Computed values

According to r2SCAN, Nb2SiO (P4/mmm) has a bulk modulus B of 187 GPa.
At the r2SCAN level, SnTi₄Sb (I4mm, #107) shows a Fermi-level DOS including spin-orbit effects of 0.53 per eV per atom.
At the r2SCAN level, GaNb₄C₃ (P6₃/mmc, #194) (remark: without LO-TO splitting) shows a top zone-centre optical mode of 657 1/cm.
At the r2SCAN level, Rh₇Er₄Sb₆ (Im3̄m, #229) shows a Fermi-level DOS including spin-orbit effects of 0.46 per eV per atom.
According to r2SCAN, CuIr₂La₄ (C2/m, #12) (remark: metallic, and in good metals electrons carry most of the heat) has a K/G of 3.01, a longitudinal speed of sound of 2.99 km/s, a S-wave velocity VS of 1.43 km/s, a mean acoustic wave velocity of 1.61 km/s, a Debye temperature (ΘD) of 156 K and a glass limit of κ_lat of 0.35 W/(m·K).
According to r2SCAN, the (111) surface of Y4IrIn (F-43m) (ending in 3 Y over IrIn3 and, on the other side, ending in 3 Y over Y) has an average surface energy of the two slab faces of 1.24 J m⁻² and a mean tensile surface stress averaged over in-plane directions of 1.0 N/m.
At the PET-OMat-S (machine-learned potential) level, GaCdPSe (R3m, #160) shows a bulk modulus B of 56 GPa.
According to r2SCAN, TaAcRa₂O₆ (C2/m, #12) has an electron occupation of the 6d subshell per actinium atom of 1.3, a DOS-weighted average of E − E_VBM over occupied Ac 6d states of -2.43 eV, an electron occupation of the 5f subshell per actinium atom of 0.6, a DOS-weighted average of E − E_VBM over occupied Ac 5f states of -1.93 eV, an electron occupation of the 5d subshell per tantalum atom of 2.4 and a DOS-weighted average of E − E_VBM over occupied Ta 5d states of -2.98 eV.
At the r²SCAN with HSE06 band edges level, a substitutional Sc impurity at the Mg site in MgK₂H₄ (I4/mmm, #139) shows a luminescence band width at 300 K for capture of a hole by the defect with charge 0 of 0.76 eV.
At the r²SCAN+rVV10 level, a neutral H vacancy in C₂H₆ClCuN₇ (P2₁/c, #14) (4e site (0.4, 0.7, 0.93), under H-rich conditions) shows a formation energy E_f of 1.6 eV.
At the r²SCAN+rVV10 level, Sr6AsN2Cl3 (C2/m) shows an electron occupation of the 4s subshell per arsenic atom of 1.7, a DOS-weighted average of E − E_VBM over occupied As 4s states of -8.69 eV, an electron occupation of the 4p subshell per arsenic atom of 5.0, a DOS-weighted average of E − E_VBM over occupied As 4p states of -0.57 eV, an electron occupation of the 2p subshell per nitrogen atom of 4.9 and a DOS-weighted average of E − E_VBM over occupied N 2p states of -0.57 eV.
According to r²SCAN+rVV10, RhI₃ (R3̄, #148) has a mean atomic volume of 32 Å3/atom.
At the r2SCAN level, NaKS (Pnma, #62) shows a bulk modulus B of 28 GPa.
According to r2SCAN, ZrNiAg (P4/nmm) has an intraband plasma frequency of 4.01 eV, a vF,rms of 5.42 ×10⁵ m/s, a product of resistivity and mean free path of 16.8 ×10⁻¹⁶ Ω m², a smallest principal plasma frequency of 3.40 eV, an ωp,max of 4.29 eV and a ρλ product along the best axis of 14.6 ×10⁻¹⁶ Ω m².
At the r2SCAN level, YPtZnAl2 (I4mm) shows a colour parameter L* of 79, an a* value of 2, a CIE 1976 b* coordinate of 2 and a metric chroma C*ab of 3.
According to r²SCAN+rVV10, PuCa₂Cs₃Cl₉ (P3̄m1, #164) has a shortest Ca–Cl distance of 2.68 Å, a shortest Pu–Cl distance of 2.80 Å and a shortest Cs–Cl distance of 3.83 Å.
At the r²SCAN with HSE06 band edges level, a substitutional N impurity at the S site in Dy₂OS₂ (P2₁/c, #14) (4e site (0.42, 0.22, 0.47)) (remark: 4f levels left out) shows an Ec − ε(+2/+3) of 3.50 eV, an ε(+1/+2) − Ev of 0.47 eV, an Ec − ε(+1/+2) of 3.07 eV, an ε(−1/+1) − Ev of 1.40 eV and an Ec − ε(−1/+1) of 2.14 eV.
At the rev-vdW-DF2 level, GeS2 (I-42d) (remark: doubtful: it relaxed to a cell whose proportions differ from the given one's by over 8%; without LO-TO splitting) shows a top zone-centre optical mode of 380 1/cm.
At the r²SCAN with spin–orbit coupling level, FeTaP (Pnma, #62) (remark: The undoped crystal's own electrons and holes change the coefficient by 10 μV/K or more up to 10²¹ per cm³ at 300 K, up to 10²¹ at 600 K and up to 10²¹ at 900 K, and the second set's often at heavier doping and lower temperature too. Those values, of which some even have their sign reversed, hang on the overlap, and on giving electrons and holes the same relaxation time. r2SCAN can close a real gap. HSE06 gives these bands no gap) shows an intrinsic Seebeck coefficient along the c axis at 300 K of 3 μV K⁻¹, an intrinsic Seebeck coefficient along the c axis at 600 K of 8 μV K⁻¹ and an intrinsic Seebeck coefficient along the c axis at 900 K of 16 μV K⁻¹.
At the r2SCAN level, CeLaLi₂O₂Se₂ (P4mm, #99) shows a CBM effective mass of 6.70 mₑ.
At the HSE06+D3(BJ) level, 1T-HfSe₂ (+1% strain applied along the [0001] axis) shows a theoretical bandgap of 1.1 eV. As measured, unstrained HfSe2 (P-3m1) has a band gap of 1.1 eV.
According to r2SCAN, AuMgSrGe₂ (I4̄m2, #119) has a bulk modulus B of 66 GPa.
According to r2SCAN, Nb₂CAs MAX phase has an absorption cross section per particle volume (C_abs/V) for a small sphere immersed in water, 400 to 700 nm of 14 μm²/μm³ and an absorption cross section per particle volume (C_abs/V) for a small sphere immersed in water, 700 to 1350 nm of 4.7 μm²/μm³.
At the r²SCAN, at 300 K with vibrations level, SiN₂ (Pa3̄, #205) shows a V(300 K) from r2SCAN with phonon contributions of 7.37 Å3/atom.
At the PBEsol level, FeMn₃Lu₂ (R3̄m, #166) shows a heat of formation of -0.1 eV per atom.
At the r2SCAN level, Ta4NiGa (I422) shows a mean atomic volume of 16 Å3/atom.
According to HSE06, NbHf₄N₄ (I4/m, #87) has a lowest Γ-point phonon frequency excluding acoustic modes (imaginary reported as negative) of 123.8 1/cm.
According to r²SCAN+rVV10, Ac2SnO2 (I4/mmm) has an electric field gradient Vzz at Ac of 6.78 ×10²¹ V/m², an Ac quadrupolar asymmetry parameter ηQ of 0.00, an electric field gradient Vzz at Sn of -45.4 ×10²¹ V/m², a Sn quadrupolar asymmetry parameter ηQ of 0.00, an electric field gradient Vzz at O of 0.87 ×10²¹ V/m² and an O quadrupolar asymmetry parameter ηQ of 0.00.
At the vdW-DF2 level, body-centered cubic Sr shows a theoretical bandgap of 0.0 eV. Experiment gives Sr (phase not stated) a band gap of 0 eV (metallic, no gap).
At the r²SCAN+rVV10 level, C22H18CuN2O18Yb2 (P-1) shows a shortest Yb–O distance of 2.22 Å.
At the r2SCAN level, Na2Ti6O11 (C2/m) shows a largest local moment of 0.34 μB, a volume magnetization μ0M of 0.00 T, a magnitude of the spin polarization at the Fermi level of 0.00 % and a ferromagnetic stabilization energy relative to the lowest competing magnetic order of -19 meV per magnetic atom.
According to HSE06, SiGe (P4₃22, #95) (-1.2% strain applied along the [001] axis) has a theoretical minimum vertical band gap of 0.871 eV.